- FeIr2Al3 in P4/mmm: DFT (r2SCAN) bulk modulus 234 GPa
- Ag2MgSnS4 in P-42m, interstitial H atom: r2SCAN with HSE06 band edges (remark: further charges may be stable) number of unpaired spins in charge state +1 0.00, number of unpaired spins in charge state 0 1
- Nb6RuPd in Pm-3: DFT (r2SCAN) 400–700 nm absorption cross section per volume of a sphere in water in the small-particle limit 9.6 μm²/μm³, 700–1350 nm absorption cross section per volume of a sphere in water in the small-particle limit 2.5 μm²/μm³
- InGa2BP4 in R3m: DFT (r2SCAN) E_form -0.22 eV/atom
- BaAu2S2 in I41/amd: hybrid DFT (HSE06) calculated band gap E_g 2.56 eV [observed: band gap 2.49 eV]
- SrCrO4 in Pnma: SG4 median of the optical transition energies 5.868 eV
- CoWTeO6 in P21212: r2SCAN+U+rVV10 mean atomic volume 12.8 Å³ per atom
- ZrPdAl in Cmcm: DFT (r2SCAN) bandwidth of hyperbolic dispersion 0.00 eV, average imaginary part of the interband relative permittivity (800–2500 nm) 34
- Na2H4Te2O7 in P-1: DFT (r2SCAN) shear modulus of elasticity 15.5 GPa, Young modulus 37.7 GPa, ν 0.22, ρ_calc 3.56 g/cm³, bulk modulus (K) 20.2 GPa, universal anisotropy factor A_U 1.2
- alpha-TeO2 in P41212, absolute temperature 600 K: DFT (r2SCAN) phononic part of the thermal conductivity for heat flow along the crystallographic a axis 1.9 W/m-K, b-axis lattice thermal conductivity 1.9 W/m-K, c-axis phonon thermal conductivity k_ph 1.9 W/m-K
- BiO2 in C2/c, (110)-oriented surface: DFT (r2SCAN) surface ionization potential 5.13 eV
- La2CoAl4Ge2 in I4/mmm: DFT (r2SCAN) absolute value of eQV_zz/h at the cobalt nucleus 9.52 MHz, max. NQR freq. (Co) 2.04 MHz, V_zz(Al) 3.81 ×10²¹ V/m², Al-site field-gradient asymmetry parameter 0.75, absolute value of eQV_zz/h at the aluminum nucleus 13.5 MHz, max. NQR freq. (Al) 3.72 MHz